First-principles data

ScHfC₂N₅ (space group P2₁/m) | r2SCAN+rVV10 | volume: 12.2 Å³ per atom
IrDySi (space group Pnma) | DFT-r2SCAN | volume: 17.8 Å³ per atom [experiment: volume = 17.72 Å³/atom (diffraction)]